Computed values

At the r²SCAN+rVV10 level, CoSbSe<sub>3</sub> (space group Pnma, No. 62) (non-spin-polarized) shows a V/N of 21.3 Å³ per atom.

At the MS0 level, Ta<sub>3</sub>Co<sub>4</sub>Al (space group P4/mmm, No. 123) shows a V/N of 13.1 Å³ per atom.

At the r2SCAN meta-GGA level, InScCu<sub>2</sub>O<sub>2</sub>Te<sub>2</sub> (space group P4mm, No. 99) (at p = 5 GPa) shows a V/N of 16.6 Å³ per atom.

At the r2SCAN meta-GGA level, CrPt (space group P4/mmm, No. 123) (uniaxial strain ε = -2% along [001]) shows a V/N of 14.4 Å³ per atom.

At the MACE-MPA-0 (machine-learned potential) level, Cu<sub>3</sub>Si (space group P6<sub>3</sub>/mmc, No. 194) shows a V/N of 12.1 Å³ per atom.

According to optB86b-vdW, AlSiS<sub>3</sub> (space group R-3, No. 148) has a V/N of 19.3 Å³ per atom.

At the r²SCAN+rVV10 level, Cs<sub>3</sub>(P<sub>2</sub>O<sub>2</sub>F<sub>10</sub>)(PF<sub>6</sub>) (space group P-1, No. 2) shows a V/N of 15.5 Å³ per atom.

According to MACE-MPA-0 (machine-learned potential), YAlSi<sub>2</sub> (space group P-3m1, No. 164) has a V/N of 19.6 Å³ per atom.

At the r²SCAN+rVV10 level, InSn2Te3 (space group P-3m1) shows a V/N of 30.9 Å³ per atom.

According to MACE-MPA-0 (machine-learned potential), In<sub>4</sub>Al<sub>3</sub>Sb<sub>7</sub> (space group R3m, No. 160) has a V/N of 33.4 Å³ per atom.

When unstrained Ba2In2O5 (Ima2) is measured, the volume is 16.97 Å³/atom (diffraction). According to PET-OMat-S (machine-learned potential), brownmillerite Ba<sub>2</sub>In<sub>2</sub>O<sub>5</sub> ((001) biaxial strain, ε = -1%) has a V/N of 17.5 Å³ per atom.

At the r2SCAN meta-GGA level, KCa<sub>2</sub>(HPO<sub>4</sub>)(H<sub>2</sub>PO<sub>4</sub>)<sub>3</sub>·2H<sub>2</sub>O (space group P1, No. 1) shows a V/N of 10.6 Å³ per atom.

At the r²SCAN+U level, BaNp(PO<sub>4</sub>)<sub>2</sub> (space group C2/c, No. 15) shows a V/N of 13.2 Å³ per atom.

At the optB88-vdW level, LaHS<sub>2</sub> (space group P2<sub>1</sub>/m, No. 11) shows a V/N of 22.4 Å³ per atom.

At the r²SCAN+U+rVV10 level, CsV<sub>2</sub>Br<sub>6</sub> (space group C2/m, No. 12) shows a V/N of 34.8 Å³ per atom.

According to r2SCAN meta-GGA, BaCa<sub>2</sub>V<sub>2</sub>O<sub>8</sub> (space group R-3, No. 148) has a V/N of 13.6 Å³ per atom.

In experiments on C4H18B2P2 (P21/c), the volume is 9.72 Å³/atom (diffraction). At the r²SCAN+rVV10 level, C<sub>4</sub>H<sub>18</sub>B<sub>2</sub>P<sub>2</sub> (space group P2<sub>1</sub>/c, No. 14) shows a V/N of 9.1 Å³ per atom.

At the GGA-PBEsol level, B<sub>2</sub>NSb (space group R3m, No. 160) shows a V/N of 11.8 Å³ per atom.

Experiment gives Zn2In2S5 (R3m) a volume of 22.00 Å³/atom (diffraction). According to r²SCAN+rVV10, Zn<sub>2</sub>In<sub>2</sub>S<sub>5</sub> (space group P6<sub>3</sub>mc, No. 186) has a V/N of 21.8 Å³ per atom.

According to r2SCAN meta-GGA, Ca2PrRh (space group Pnma, no. 62) has a V/N of 30.3 Å³ per atom.

At the r2SCAN meta-GGA level, Zn5STe4 (space group R-3m) shows a V/N of 22.0 Å³ per atom.

According to r2SCAN meta-GGA, Rb<sub>3</sub>K(O<sub>2</sub>)<sub>3</sub> (space group C2/c, No. 15) has a V/N of 19.4 Å³ per atom.

At the GGA-PBEsol level, KGaBr<sub>6</sub> (space group P1, No. 1) (uniaxial strain ε = -2% along [001]) shows a V/N of 36.6 Å³ per atom.

According to r²SCAN+rVV10, Ca<sub>2</sub>Ga<sub>2</sub>Se<sub>2</sub>S<sub>3</sub> (space group P-3m1, No. 164) has a V/N of 24.0 Å³ per atom.